- LiNiFeCl6 (space group Pnn2): a study of an altermagnet's splitting in HSE06 (with r2SCAN+U's k-mesh correction) average altermagnetic spin splitting (HSE06) 0.033 eV
- MgAs2O4 (space group P42/mbc): HSE06 magnetic moment 0.00 Bohr magnetons per atom
- Tl2CdF4 (space group I4/mmm): PBEsol, harmonic lowest Γ-point optical phonon frequency (PBEsol, negative if imaginary) 36 cm-1, highest Γ-point phonon frequency without LO-TO splitting (PBEsol) 367 cm-1, lowest phonon frequency at cell-doubling q-points (PBEsol, negative if imaginary) 23 cm-1, largest imaginary phonon frequency from PBEsol (shown as negative, 0 if none) 0 cm-1, PBEsol highest phonon frequency ω_max 367 cm-1, average phonon wavenumber in GGA-PBEsol 165 cm-1
- 2H-LiNbS2, under uniaxial strain of -0.5% in the [0001] direction: PBEsol strain energy E_s 0.208 meV/atom, longitudinal stress in uniaxial tension (+) or compression (−) -0.628 GPa
- LaRu2B2 (space group Fddd): r2SCAN magnetic moment 0.00 Bohr magnetons per atom
- Ta2SiTe2 (space group R3m): r2SCAN+rVV10 formation energy from the elements -0.25 eV per atom
- NaCa4Nb3S12 (space group P21/c), gap: HSE06, wavelength: 589, thickness: 500: r2SCAN computed Kane energy parameter of the lowest vertical band-to-band transition 0.13 eV
- perovskite rubidium manganese trifluoride: PBE (remark: doubtful) directionally averaged hole effective mass (harmonic mean) 2.764 m₀
- Al2GeO4(OH)2 (space group C2/c): r2SCAN magnetic moment 0.00 Bohr magnetons per atom
- dipotassium sulfide (space group Fm-3m), P = 4 GPa: PBE computed E_g 2.74 eV
- vacancy-ordered double perovskite cesium hexachlorotellurate: PBEsol conduction-band effective mass 0.61 m₀
- KAuSe2 (space group P4/mbm): HSE06 volume 28.6 Å³ per atom [experiment: volume 27.16 Å³/atom (diffraction)]
- Cs2CaScBr6 (space group P-6m2): DD-r2SCANH with spin-orbit coupling computed E_g 2.38 eV
- hexagonal close-packed zirconium, P = 4 GPa: r2SCAN room-temperature resistivity 41.2 μΩ·cm [experiment: Zr (α hcp, P63/mmc) at ambient pressure: resistivity 40 μΩ cm]
- NbSTe (space group R3m), 2D sheet, 1 layer thick: PBE+D3(BJ) energy of cleavage 0.65 J/m2
- NaNi(SO4)F (space group C2/c): r2SCAN formation energy from the elements -1.83 eV per atom
- PbSbF7 (space group P-1): r2SCAN+rVV10 formation energy from the elements -2.61 eV per atom
- TiNiGe2 (space group Pmn21), (010) surface, 11.8 Å film: LDA vacuum work function 4.01 eV
- Cs2Mg(TeO3)2 (space group C2): HSE06 computed E_g 4.60 eV
- Lu2Hf2BS3 (space group P63/mmc): PBE shear modulus μ 77 GPa, Young's modulus of elasticity 190 GPa
- Zr2TaHfN4 (space group P-6m2), in the Zr2TaNbN4 lattice: r2SCAN density of electronic states g(E) within roughly 0.2 eV on either side of the Fermi level 0.353 states/eV per atom
- Pt3Ga (space group P4/mbm): linear response in r2SCAN dimensionless e-ph coupling constant 0.38
- lanthanum orthoborate(10-14) surface (space group R-3c): r2SCAN+rVV10 VBM depth below vacuum 5.78 eV
- AuBe5-type ZrNi5 (space group F-43m): PBE ρ_calc 8.48 g/cm^3, decomposition energy (negative if stable) -1 meV/atom, cohesive energy E_c 5.33 eV per atom, D(E_F) 1.16 per eV per atom
- K2LiFe3Se4 (space group P2): r2SCAN largest local moment 3.23 Bohr magnetons, saturation magnetisation μ_0M_s 0.00 T, energy of the lowest non-ferromagnetic order relative to the ferromagnetic state -30 meV per magnetic atom
- Ni2MnSi (space group I4/mmm): r2SCAN ρ_calc 7.31 g/cm^3, decomposition energy (negative if stable) 70 meV/atom, cohesive energy E_c 4.74 eV per atom, D(E_F) 0.54 per eV per atom
- Sc2BeB2C (space group P-6m2): phonons alone in PBEsol, at 300 K 300 K mean free path of conduction electrons 11.0 nm
- half-Heusler LiBeN: r2SCAN magnetic moment 0.00 Bohr magnetons per atom
- Pd2OBr2 (space group I41/amd): HSE06+D3 formation energy from the elements -0.40 eV per atom
- PbGeO4 (space group I41md): PBE formation energy from the elements -1.13 eV per atom
- SrLa, (11-20)-oriented slab, ≈12 Å thick, Sr → Na substitution at the outermost Sr sites: revPBE density of electronic states g(E) within roughly 0.2 eV on either side of the Fermi level 1.586 states/eV per atom
- CuMnO3 (space group R3c): r2SCAN ρ_calc 5.85 g/cm^3, decomposition energy (negative if stable) 97 meV/atom, cohesive energy E_c 4.55 eV per atom, D(E_F) 0.36 per eV per atom